Computed values

| compound | symmetry | system | theory | remark | average volume per atom [A^3/atom] | observed |
|---|---|---|---|---|---|---|
| ZrCo2B2 | I4/mmm, no. 139 | - | r2SCAN meta-GGA | - | 10.2 | - |
| Sc3TlIn2Te6 | C2/m, no. 12 | - | HSE06 hybrid DFT | - | 31.3 | - |
| Cr2B2P | C2/m, no. 12 | - | r2SCAN meta-GGA | - | 12.0 | - |
| PtPdNi4 | F-43m, no. 216 | - | mBEEF | doubtful: the cell isn't fully relaxed | 11.9 | - |
| Fe3Ir3Si2 | R3m, no. 160 | - | r2SCAN meta-GGA | - | 12.8 | - |
| Ba2Cu2CoO2S2 | I4/mmm, no. 139 | - | r2SCAN meta-GGA | - | 17.3 | - |
| Sc2MnPt9 | I4/mmm, no. 139 | I4/mmm-ordered, unlike-pair fraction 56% | GGA-PBEsol | - | 15.1 | - |
| fluorite-type strontium chloride | - | - | r2SCAN meta-GGA | - | 28.6 | volume 28.30 Å³/atom (diffraction) |